Calculated properties

[EAM (force field)] PtPd2 (Cmcm), -4.5% uniaxial strain along [001]: lowest optical phonon at the zone centre (negative if imaginary) = 86.33 cm⁻¹
[r2SCAN meta-GGA] BaLa5Ir3 (C2/m): volume = 35.2 Å³/atom
[r²SCAN+rVV10 shifted to the HSE06 gap] Cu3(TeO3)2Br2 (C2/m): refractive index at 589 nm (at 50° from a) = 1.92, refractive index at 589 nm (at 32° from c) = 2.27, refractive index at 589 nm (along b) = 2.35
[r2SCAN meta-GGA] Nb5Mo4 (P-3m1): elastic Debye temperature = 364.3 K
[r²SCAN with HSE06 band edges] NZP-type BaZr4(PO4)6, Al_Zr defect, crystallographic site 6c, frac. coords. [0, 0, 0.15] (remark: further charges may be stable): unpaired electrons (charge 0) = 1, unpaired electrons (charge -1) = 0.00
[r2SCAN meta-GGA] Ca8Zn6AlCd (Cmmm): volume = 25.1 Å³/atom
[r²SCAN+U] NiSnTaO6 (P42nm): electron effective mass = 3.50 m_e
[r2SCAN meta-GGA] Co2Ga3 (P-3m1) (remark: metallic, and in good metals electrons carry most of the heat): bulk over shear modulus = 1.87, longitudinal sound speed = 5.48 km/s, transverse sound speed = 3.06 km/s, mean sound speed = 3.41 km/s, Debye temperature = 427 K, minimum lattice thermal conductivity = 1.1 W/(m K)
[DFT (PBEsol)] MgPbF6 (R-3) (remark: without LO-TO splitting): highest zone-center phonon = 549 cm-1
[AK13] CaGaNO (Pca21) (remark: doubtful): reflectance at 589 nm = 10.65 %, extinction coefficient at 589 nm = 0.000
[r2SCAN meta-GGA] CaZn2WN4 (Pmn21): electrons per atom (filled shells, Zn 3d) = 10, band centre from the valence band top (filled shells, Zn 3d) = -5.63 eV, electrons per atom (filled shells, W 5d) = 3.6, band centre from the valence band top (filled shells, W 5d) = -3.68 eV, electrons per atom (filled shells, N 2p) = 4.5, band centre from the valence band top (filled shells, N 2p) = -2.53 eV
[DFT (PBEsol)] C15 YbCo2: resistivity at 300 K = 17.0 μΩ cm
[DFT (PBEsol)] KRhO2 (Fd-3m): volume = 12.1 Å³/atom
[r2SCAN meta-GGA] Hf3Zr2In3 (Pmmm): electrons per atom (filled shells, In 5p) = 2.3, band centre from the Fermi level (filled shells, In 5p) = -2.73 eV
[r²SCAN+D3(BJ)-ATM+SOC] SrMgPtGa2 (C2), Ba_Sr defect, 1/5 substitution: density of states within about 0.4 eV of the Fermi level = 0.464 states/eV per atom
[r2SCAN meta-GGA] melt-quenched amorphous W0.64Si0.36 (remark: a learned potential made the glass): density = 14.1 g/cm³
[r²SCAN+rVV10] PuTeCl (P21/m): volume = 32.3 Å³/atom
[r²SCAN with independent particles and G0W0's gap, where absorption reaches 1 per μm] pyrochlore lutetium stannate, gap: G0W0, wavelength: 589, thickness: 500 (remark: 0.47 eV above the gap): photon energy at which absorption reaches 1 per μm = 5.47 eV
[r²SCAN+rVV10] C18H26N2O20Yb2 (P-1): hole density of states mass = 10 m_e, effective density of valence states at 300 K = 8.3e+20 per cm³, distance to the next valence band of its spin = 0.00 eV, distance to the valence top of the other spin = 0.18 eV
[r2SCAN meta-GGA] C15 TiFe2: interband ε2 (0.5 eV) = 27, interband ε2 (0.75 eV) = 45, interband ε2 (1 eV) = 39, interband ε2 (1.25 eV) = 39, interband ε2 (1.5 eV) = 37, interband ε2 (2 eV) = 32
[AFQMC on the volume (with the RPA's size correction)] NaMgAs (P4/nmm): bulk modulus by AFQMC = 35.8 GPa, volume by AFQMC = 23.11 Å³ per atom, correction by AFQMC to the volume = 1.0 % [experiment: volume = 23.18 Å³/atom (diffraction)]
[r²SCAN+SOC] Ga4GeSb2Se (I-42m), electrons (remark: The undoped crystal's own electrons and holes change the coefficient by 10 μV/K or more up to 10¹⁸ per cm³ at 600 K and up to 10¹⁹ at 900 K, and the second set's often at heavier doping and lower temperature too. Those values hang on the gap, and on giving electrons and holes the same relaxation time. r2SCAN usually makes a gap too narrow. HSE06 gives these bands a gap of 0.58 eV): Seebeck coefficient at 300 K (doping 1e+18 per cm³) = -255 μV/K, Seebeck coefficient at 300 K (doping 1e+19 per cm³) = -130 μV/K, Seebeck coefficient at 300 K (doping 1e+20 per cm³) = -44 μV/K
[r2SCAN meta-GGA] Hf2PdPt (Pmn21): colour CIELAB (L*) = 76, colour CIELAB (a*) = -1, colour CIELAB (b*) = 8, colour CIELAB (C*) = 8
[r2SCAN meta-GGA] ZnScRhO4 (Imma), at 300 K: frequency below which heat is carried (50%) = 67 cm-1, frequency below which heat is carried (90%) = 202 cm-1